At the r²SCAN+rVV10 level, C₃H₂AgN₃O₂ (P2₁/c) shows a Bader partial charge averaged over Ag sites of 0.73 e, a Bader partial charge averaged over C sites of 1.05 e, a Bader partial charge averaged over O sites of -0.93 e, a Bader partial charge averaged over N sites of -1.00 e and a Bader partial charge averaged over H sites of 0.50 e. At the r²SCAN level, Cd₂PdPuO₆ (C2/m) shows an energy above hull (E_hull) of 84 meV per atom, an E_coh of 4.33 eV/atom, a theoretical density of 8.01 g/cm³ and a formation energy with SOC of -1.722 eV/atom. According to r²SCAN, GdTa₃O₉ (P2₁/m) has a 2p orbital population per O atom (occupied states) of 4.9 and an occupied O 2p band centre relative to the VBM of -2.17 eV. According to GGA-PBEsol, Mg₂VO₃ (Immm) (+1% axial strain in the [010] direction) has an effective mass of electrons of 0.38 m_0. According to SevenNet-0 (machine-learned potential), Sn at the Bi position in CaScBi₂ (R-3m) (1 in every 14 substituted) has a ΔE_sub of 0.20 eV. At the r²SCAN level, CaRhSi₃ (I4mm) shows an unscreened intraband plasma energy of 4.45 eV, a smallest principal Drude plasma energy ħω_p of 4.28 eV, a lowest plasmon energy of 17.25 eV, a plasmonic FOM (−Re ε/Im ε) at 633 nm of 0.62, an opaque-surface solar absorptance α_sol of 38 % and a T_vis of a 10 nm film of 34 %. According to r²SCAN shifted to the HSE06 gap, Na3Ag3P2 (R-3m) has an ordinary index n_o at 589 nm (E ⊥ c) of 4.45 and an index of refraction for c-polarized light (589 nm) of 3.40. According to r²SCAN, CdMo6Se8 (R-3) has a cadmium electric field gradient (V_zz) of -17.5 ×10²¹ V/m², a η_Q(Cd) of 0.00, a molybdenum electric field gradient (V_zz) of 2.01 ×10²¹ V/m², a η_Q(Mo) of 0.60, a Mo NQCC (absolute value) of 1.07 MHz and a highest ν_NQR(Mo) of 0.303 MHz. At the r²SCAN level, CoRu₇ (P-6m2) shows a wavenumber shift per unit pressure of the highest-lying mode of 2.2 cm-1/GPa, a γ_i of the highest-frequency mode of 2.70, a minimum Grüneisen coefficient of vibrational modes with wavenumbers of at least 50 cm-1 of 1.9 and an incompressibility of 311 GPa. At the r²SCAN level, CuPdO₂ (Pmmm) shows a ΔH_f of -0.66 eV/atom. At the DSH level, LiAuAl₂S₄ (I-4) shows a calculated bandgap of 3.79 eV. At the r²SCAN level, Nb2C (Pnnm) shows a Drude plasma frequency of 3.84 eV, a v_F,rms of 4.49 ×10⁵ m/s, a ρ_0λ product of 15.7 ×10⁻¹⁶ Ω m², a ħω_p,min of 3.71 eV, a highest plasma frequency ω_p in any direction of 3.93 eV and a resistivity–mean free path product along the best axis of 14.6 ×10⁻¹⁶ Ω m². At the HSE06 level, C₁₃H₄O₂S₅ (P-1) shows a calculated direct band gap of 1.43 eV and a calculated fundamental gap including spin–orbit effects of 1.41 eV. At the r²SCAN level, Y₃Ir₂Ga₉ (Immm) shows a Bader volume averaged over Y sites of 15.4 Å³, a Bader volume averaged over Ir sites of 22.5 Å³ and a Bader volume averaged over Ga sites of 17.3 Å³. According to r²SCAN+rVV10 with HSE06 band edges, R-3m GeSb2Te4(0001) on C2/m In2Ge2O7(010) has a valence-band offset (film minus the substrate) of 2.78 eV and a conduction-band offset (film minus the substrate) of -0.868 eV. According to HSE06, wurtzite CdO has a volume per atom of 16.3 Å3/atom. Measurements on CdO (Fm-3m) find a volume of 12.94 Å³/atom (diffraction). According to HSE06, CoMn₂(PO₄)₃ (P-1) has a maximum absolute site-projected moment within Mn spheres of 3.29 μB and a maximum absolute site-projected moment within Co spheres of 2.67 μB. At the r²SCAN+SOC level, LiAuP₂ (C2/m) shows an effective mass of electrons of 0.20 m_0. At the r²SCAN level, Fe4InSb12 (Im-3) shows a ΔH_f of 0.05 eV/atom. At the r²SCAN level, Rh₃SnBi₂ (Cmcm) shows a Bader volume averaged over Rh sites of 19.1 Å³, a Bader volume averaged over Sn sites of 19.4 Å³ and a Bader volume averaged over Bi sites of 22.7 Å³. At the r²SCAN level, a HfRh₄Zn₃(101) slab (P4/mmm) (top layer half a plane of Zn, then 2 Rh) shows a Zn surface-atom displacement along the outward normal, referenced to the slab center of -0.13 Å. According to r²SCAN+rVV10, uzonite (As₄S₅) has a ΔH_f of -0.16 eV/atom. At the r²SCAN level, Y₄SnC₂Bi (P-6m2) shows a lightness (L*) of 77, an a* of 2, a color parameter b* of 8 and a C* of 8. According to r²SCAN, Lu₃(SeO₃)₄F (P6₃) (temp. 600 K) has a frequency at which the normalised accumulated lattice thermal conductivity reaches 50% of 38 cm^-1 and a frequency at which the normalised accumulated lattice thermal conductivity reaches 90% of 138 cm^-1.